Computed values

The (100) surface of Sc2AgSi2 in P4/mbm was studied in r2SCAN+rVV10, where its work function φ equals 3.34 eV.
Within DFT (r2SCAN), orthorhombic Sr$_{2}$Ca$_{2}$Mg$_{3}$ in No. 65 is found to have a σ$_{abs}$/V for a small spherical nanoparticle in water at λ = 400–700 nm of 41 μm²/μm³ and a σ$_{abs}$/V for a small spherical nanoparticle in water at λ = 700–1350 nm of 7.7 μm²/μm³.
trigonal ZrTiSnC in No. 164 was studied in DFT (r2SCAN), where its ħω_p equals 4.03 eV, its Fermi-surface rms average of v$_{F}$ equals 4.91 ×10⁵ m/s, its ρλ equals 17.5 ×10⁻¹⁶ Ω m², its lowest free-carrier plasma energy equals 2.11 eV, its max. plasma freq. equals 4.70 eV and its product of resistivity and electron mean free path along the most favourable axis equals 13.0 ×10⁻¹⁶ Ω m².
Within r2SCAN with HSE06 band edges, the Ag self-interstitial in chalcopyrite AgGaS$_{2}$ in No. 122 (at the defect's most favorable μ limit) is found to have a formation energy for E$_{F}$ in the middle of the band gap of 1.32 eV.
Within DFT (r2SCAN), tetragonal HfGeSe in No. 129 is found to have a n(Hf 5d) per atom summed over filled states of 3.0, a n(Ge 4s) per atom summed over filled states of 1.3, an occupied Ge 4s band center relative to the Fermi level of -9.30 eV, a n(Ge 4p) per atom summed over filled states of 2.8, an occupied Ge 4p band center relative to the Fermi level of -4.09 eV and a n(Se 4p) per atom summed over filled states of 4.5.
Within r2SCAN+SOC, holes in BaNbF7 in P21/m (remark: The holes are so heavy that they may hop rather than move in bands, which the calculation assumes) is found to have a maximum S²σ/τ at 300 K of 8.8 ×10¹⁰ W/(m K² s), a maximum S²σ/τ at 600 K of 11 ×10¹⁰ W/(m K² s) and a maximum S²σ/τ at 900 K of 9.8 ×10¹⁰ W/(m K² s).
Within DFT (r2SCAN), tetragonal Co$_{3}$Pd in No. 139 is found to have a D(E$_{F}$) of 0.62 per eV per atom.
trigonal Y$_{3}$Pt$_{9}$GaB$_{2}$ in No. 164 was studied in DFT (r2SCAN), where its shortest Pt–B distance equals 2.09 angstrom, its shortest Pt–Ga distance equals 2.53 angstrom and its shortest Y–Pt distance equals 2.84 angstrom.
Within r2SCAN+rVV10, triclinic C$_{12}$H$_{12}$Br$_{2}$CuN$_{2}$O$_{3}$ in No. 2 is found to have a m$_{h}$* (5° from b) of 29 m_e.
monoclinic TiMn$_{2}$Pt$_{8}$ in No. 12 was studied in DFT (r2SCAN), where its highest spin moment in any atom-centred sphere equals 4.00 Bohr magnetons.
Cu2CdSiS4 in I-42m was studied in HSE06 with spin-orbit coupling, where its HSE06 band-gap energy (SOC included) equals 2.29 eV, its VBM spin splitting (HSE06) equals 0.000 meV, its coefficient of the k-linear term in the valence-band-edge spin splitting calculated with HSE06 equals 0.07 eV Å, its HSE06 Rashba fraction of the VBM spin texture equals 0.00 %, its spin splitting at the bottom of the conduction band with the HSE06 hybrid functional equals 0.000 meV and its linear spin-splitting coefficient at the conduction band minimum (HSE06) equals 0.02 eV Å. In the lab, Cu2CdSiS4 (orthorhombic, Pmn21) shows a band gap of 2.45 eV.
Holes in chalcopyrite ZnGeP2 in I-42d was studied in PBEsol on HSE06 bands+SOC (remark: The power factor isn't converged with the carriers' mesh of wavevectors), where its maximum phonon energy equals 49 meV.
tetragonal Sr$_{2}$Pt$_{3}$SnGe$_{4}$ in No. 115 was studied in DFT (r2SCAN), where its mass per unit volume equals 9.37 g cm⁻³.
orthorhombic CaSc$_{2}$Pd$_{4}$Ge$_{4}$ in No. 71 was studied in DFT (r2SCAN), where its real part of the dielectric function at 633 nm equals 9.5 and its ε$_{2}$ at 633 nm equals 18.
hexagonal Ti$_{3}$Ir$_{2}$In$_{3}$ in No. 189 was studied in DFT (r2SCAN), where its C$_{11}$ equals 253 GPa, its C$_{12}$ equals 123 GPa, its C$_{13}$ equals 83.3 GPa, its C$_{33}$ equals 264 GPa and its C$_{44}$ equals 75.7 GPa.
Within r2SCAN+rVV10, orthorhombic SrSn$_{2}$O$_{3}$ in No. 54 is found to have a main component V$_{zz}$ of the EFG tensor at Sr of -9.77 ×10²¹ V/m², an EFG asymmetry parameter η at the Sr site of 0.22, a Sr quadrupolar coupling magnitude of 72.1 MHz, a highest nuclear quadrupole resonance frequency of strontium of 12.0 MHz, a main component V$_{zz}$ of the EFG tensor at Sn of -23.0 ×10²¹ V/m² and an EFG asymmetry parameter η at the Sn site of 0.31.
tetragonal Ni$_{3}$Pt$_{4}$Sb in No. 139 was studied in DFT (r2SCAN), where its σ$_{abs}$/V for a small spherical nanoparticle in water at λ = 400–700 nm equals 13 μm²/μm³ and its σ$_{abs}$/V for a small spherical nanoparticle in water at λ = 700–1350 nm equals 4.0 μm²/μm³.
monoclinic Ge$_{5}$Se$_{5}$S in No. 8 was studied in DFT (PBEsol), where its lattice parameter a equals 6.611 angstrom, its cell length b equals 11.39 angstrom, its c lattice constant equals 6.703 angstrom, its mass per unit volume equals 5.523 g cm⁻³, its average distance from each atom to its closest neighbor equals 2.587 angstrom and its lattice angle β of the conventional cell equals 109.7 degrees.
Within DFT (PBEsol), tetragonal BaFeP in No. 129 is found to have a softest optical mode frequency at q = 0 (negative if unstable) of 67.48 cm^-1.
Ba2SrMg in P4/mmm was studied in DFT (PBEsol), where its direction-averaged resistivity scaling figure of merit (ρ$_{0λ}$) equals 28.48 10⁻¹⁶ Ω m², its ρλ figure of merit for basal-plane transport equals 23.05 10⁻¹⁶ Ω m², its ρλ figure of merit for c-axis transport equals 53.86 10⁻¹⁶ Ω m², its Hill-averaged Poisson ratio equals 0.239, its polycrystalline longitudinal elastic wave velocity v$_{l}$ equals 2.663 km s⁻¹ and its transverse sound velocity v$_{t}$ of the polycrystalline aggregate equals 1.560 km s⁻¹.
BaLaNi2As2 in P-3m1 was studied in DFT (r2SCAN), where its C$_{11}$ equals 142 GPa, its C$_{12}$ equals 70.4 GPa, its C$_{13}$ equals 47.4 GPa, its C$_{33}$ equals 127 GPa, its C$_{44}$ equals 38.0 GPa and its C$_{14}$ equals -1.4 GPa.
Within DFT (r2SCAN), tetragonal Co$_{5}$Si in No. 123 is found to have an optical reflectivity R at 450 nm of 53 %, an optical reflectivity R at 550 nm of 58 %, an optical reflectivity R at 633 nm of 59 % and an optical reflectivity R at 650 nm of 59 %.
Within r2SCAN+rVV10, hexagonal Ti$_{3}$Se$_{4}$(10-10)/cubic RuAl(110), coincidence cell 2 is found to have a shortest film–substrate distance of 2.33 angstrom.
Within r2SCAN+rVV10, orthorhombic RbYHgTe$_{3}$ in No. 63 is found to have an E_above_hull of 0.0 meV atom⁻¹, a cohesive energy per atom of 3.40 eV/atom, a mass per unit volume of 6.02 g cm⁻³ and a DFT+SOC formation energy of -1.169 eV/atom.
A 2D sheet of orthorhombic BaSeS in No. 63 (3-layer) was studied in r2SCAN+D3(BJ), where its cleaving energy equals 0.39 J/m2.
rhombohedral EuSn$_{2}$I$_{6}$ in No. 166 was studied in hybrid DFT (HSE06), where its calculated minimum direct band gap equals 2.11 eV.
Within SevenNet-l3i5 (machine-learned potential), Ba3La3LuO9 in R3 is found to have a C$_{44}$ of 25.65 GPa, a Hill-averaged Poisson ratio of 0.326, a polycrystalline longitudinal elastic wave velocity v$_{l}$ of 4.697 km s⁻¹, a transverse sound velocity v$_{t}$ of the polycrystalline aggregate of 2.387 km s⁻¹ and a Debye temperature from elastic constants of 297.1 K.
Within r2SCAN+U, EuPt2Si2 in P4/nmm is found to have a Curie–Weiss temperature of -22 K.
tetragonal Bi$_{2}$O$_{2}$Se in No. 139 (-2.4% strain along [100], no Poisson relaxation) was studied in hybrid DFT (HSE06), where its calculated minimum direct band gap equals 2.265 eV, its hole effective mass (harmonic mean over directions) equals 0.450 m_e, its strain energy equals 6.290 meV atom⁻¹ and its σ (uniaxial, tension positive) equals -4.367 GPa. Measurements on unstrained Bi2O2Se (I4/mmm) find a hole mass of 2.41 m_e (single crystal, longitudinal, ARPES).
rhombohedral Sr$_{3}$Sc$_{4}$O$_{9}$ in No. 146 was studied in DFT (r2SCAN) (remark: doubtful), where its hole effective mass (harmonic mean over directions) equals 3.285 m_e.
rhombohedral RaSrBr$_{4}$ in No. 166 was studied in DFT (PBEsol), where its volume equals 35.8 Å^3/atom.
Within DFT-LDA, Na3MnH6 in R-3 (-2.4% equibiaxial strain in (11-20)) is found to have a net magnetization of 0.20 μB per atom.